Computed values

r2SCAN gives WMo2PtN (P4/mmm) an energy above hull of 126 meV/atom, a cohesive energy of 6.17 eV/atom, a states at Fermi level of 0.67 per eV per atom, an unenhanced Sommerfeld coefficient of 7.90 mJ/(mol K²), a density of 14.28 g/cm³ and a formation energy with spin-orbit coupling of -0.222 eV/atom.
r2SCAN predicts that Au2PdAl (P4/mmm) has an energy above hull of 76 meV/atom, a cohesive energy of 4.03 eV/atom, a states at Fermi level of 0.47 per eV per atom, an unenhanced Sommerfeld coefficient of 4.40 mJ/(mol K²), a density of 13.76 g/cm³ and a formation energy with spin-orbit coupling of -0.407 eV/atom.
r2SCAN gives PdAuZn2 (Pmma) an energy above hull of 12 meV/atom, a cohesive energy of 3.02 eV/atom, a states at Fermi level of 0.25 per eV per atom, an unenhanced Sommerfeld coefficient of 2.40 mJ/(mol K²), a density of 12.18 g/cm³ and a formation energy with spin-orbit coupling of -0.405 eV/atom.
r2SCAN predicts that LuCoSn (Pnma) has an energy above hull of 5 meV/atom, a cohesive energy of 4.55 eV/atom, a states at Fermi level of 0.57 per eV per atom, an unenhanced Sommerfeld coefficient of 4.02 mJ/(mol K²), a density of 9.84 g/cm³ and a formation energy with spin-orbit coupling of -0.450 eV/atom.
r2SCAN gives TaRu3 (Pm-3m) an energy above hull of 65 meV/atom, a cohesive energy of 6.91 eV/atom, a states at Fermi level of 1.02 per eV per atom, an unenhanced Sommerfeld coefficient of 9.64 mJ/(mol K²), a density of 13.85 g/cm³ and a formation energy with spin-orbit coupling of -0.205 eV/atom.
r2SCAN predicts that CuIn (Cmcm) has an energy above hull of 80 meV/atom, a cohesive energy of 3.13 eV/atom, a states at Fermi level of 0.31 per eV per atom, an unenhanced Sommerfeld coefficient of 1.46 mJ/(mol K²) and a density of 8.49 g/cm³.
r2SCAN gives Ba2PtAu (P2_1/m) an energy above hull of 6 meV/atom, a cohesive energy of 4.13 eV/atom, a states at Fermi level of 0.55 per eV per atom, an unenhanced Sommerfeld coefficient of 5.24 mJ/(mol K²), a density of 8.78 g/cm³ and a formation energy with spin-orbit coupling of -0.794 eV/atom.
r2SCAN predicts that fcc yttrium (Y) has an energy above hull of 87 meV/atom, a cohesive energy of 4.03 eV/atom, a states at Fermi level of 1.64 per eV per atom, an unenhanced Sommerfeld coefficient of 3.88 mJ/(mol K²) and a density of 4.45 g/cm³. In the lab, Y (P63/mmc) shows a cohesive energy of 424.7 kJ/mol (heat of sublimation at 298 K), a Sommerfeld coefficient of 8.2 mJ/(mol K²) (below 4 K, by heat capacity, on metal refined by electrotransport) and a density of 4.47 g/cm³.
r2SCAN predicts that Ba3Np2N6 (I4/mmm) has an energy above hull of 65 meV/atom, a cohesive energy of 5.06 eV/atom, a states at Fermi level of 0.40 per eV per atom, an unenhanced Sommerfeld coefficient of 10.2 mJ/(mol K²), a density of 7.84 g/cm³ and a formation energy with spin-orbit coupling of -1.151 eV/atom.
r2SCAN predicts that ZrRhPtAu (Pmmm) has an energy above hull of 1 meV/atom, a cohesive energy of 5.90 eV/atom, a states at Fermi level of 0.10 per eV per atom, an unenhanced Sommerfeld coefficient of 0.92 mJ/(mol K²), a density of 14.86 g/cm³ and a formation energy with spin-orbit coupling of -0.843 eV/atom.
r2SCAN gives KH2C10O8S4 (P-1) an energy above hull of 212 meV/atom, a cohesive energy of 5.26 eV/atom, a states at Fermi level of 0.10 per eV per atom, an unenhanced Sommerfeld coefficient of 6.0 mJ/(mol K²) and a density of 2.00 g/cm³.
r2SCAN gives PuNi2GeH (Cmcm) an energy above hull of 11 meV/atom, a cohesive energy of 4.24 eV/atom, a states at Fermi level of 0.56 per eV per atom, an unenhanced Sommerfeld coefficient of 6.55 mJ/(mol K²), a density of 10.79 g/cm³ and a formation energy with spin-orbit coupling of -0.487 eV/atom.
r2SCAN gives ScCo2NiB (P4/mmm) an energy above hull of 86 meV/atom, a cohesive energy of 5.21 eV/atom, a states at Fermi level of 0.13 per eV per atom, an unenhanced Sommerfeld coefficient of 1.50 mJ/(mol K²) and a density of 6.65 g/cm³.
r2SCAN gives CaPt3Ga2 (P6/mmm) an energy above hull of 0.0 meV/atom, a cohesive energy of 5.07 eV/atom, a states at Fermi level of 0.20 per eV per atom, an unenhanced Sommerfeld coefficient of 2.76 mJ/(mol K²), a density of 11.89 g/cm³ and a formation energy with spin-orbit coupling of -0.908 eV/atom.
r2SCAN gives Sr8RhAu2In (P2/m) an energy above hull of 84 meV/atom, a cohesive energy of 2.81 eV/atom, a states at Fermi level of 0.68 per eV per atom, an unenhanced Sommerfeld coefficient of 19.2 mJ/(mol K²), a density of 4.29 g/cm³ and a formation energy with spin-orbit coupling of -0.387 eV/atom.
r2SCAN predicts that Hf2CoB2 (P4/mbm) has an energy above hull of 79 meV/atom, a cohesive energy of 6.69 eV/atom, a states at Fermi level of 0.31 per eV per atom, an unenhanced Sommerfeld coefficient of 3.65 mJ/(mol K²), a density of 11.69 g/cm³ and a formation energy with spin-orbit coupling of -0.730 eV/atom.
r2SCAN predicts that Y2Cu3AuGe4 (P-4m2) has an energy above hull of 60 meV/atom, a cohesive energy of 4.38 eV/atom, a states at Fermi level of 0.36 per eV per atom, an unenhanced Sommerfeld coefficient of 8.5 mJ/(mol K²), a density of 8.12 g/cm³ and a formation energy with spin-orbit coupling of -0.505 eV/atom.
r2SCAN gives Mg4NbPt5 (P4/mmm) an energy above hull of 13 meV/atom, a cohesive energy of 5.03 eV/atom, a states at Fermi level of 0.34 per eV per atom, an unenhanced Sommerfeld coefficient of 7.9 mJ/(mol K²), a density of 12.4 g/cm³ and a formation energy with spin-orbit coupling of -0.827 eV/atom.
r2SCAN predicts that Zr3Zn2Ga4 (C2/m) has an energy above hull of 23 meV/atom, a cohesive energy of 4.06 eV/atom, a states at Fermi level of 0.26 per eV per atom, an unenhanced Sommerfeld coefficient of 5.49 mJ/(mol K²) and a density of 7.34 g/cm³.
r2SCAN gives Ca2Sc4Bi3O2 (I4/mmm) an energy above hull of 59 meV/atom, a cohesive energy of 4.70 eV/atom, a states at Fermi level of 0.33 per eV per atom, an unenhanced Sommerfeld coefficient of 8.6 mJ/(mol K²), a density of 6.24 g/cm³ and a formation energy with spin-orbit coupling of -1.693 eV/atom.
r2SCAN predicts that Sr2CoRu3Si4 (P-4m2) has an energy above hull of 34 meV/atom, a cohesive energy of 5.24 eV/atom, a states at Fermi level of 0.56 per eV per atom, an unenhanced Sommerfeld coefficient of 13.2 mJ/(mol K²) and a density of 6.03 g/cm³.
r2SCAN gives Cs2Ni2PuS4 (C2/m) an energy above hull of 39 meV/atom, a cohesive energy of 4.14 eV/atom, a states at Fermi level of 0.34 per eV per atom, an unenhanced Sommerfeld coefficient of 7.11 mJ/(mol K²), a density of 5.58 g/cm³ and a formation energy with spin-orbit coupling of -1.279 eV/atom.
r2SCAN predicts that Ce2Fe17H3 (R-3m) has an energy above hull of 112 meV/atom, a cohesive energy of 4.31 eV/atom, a states at Fermi level of 0.66 per eV per atom, an unenhanced Sommerfeld coefficient of 34.1 mJ/(mol K²) and a density of 7.61 g/cm³.
r2SCAN gives Sr3Pd4In7 (C2/m) an energy above hull of 29 meV/atom, a cohesive energy of 3.41 eV/atom, a states at Fermi level of 0.37 per eV per atom, an unenhanced Sommerfeld coefficient of 12.3 mJ/(mol K²) and a density of 7.45 g/cm³.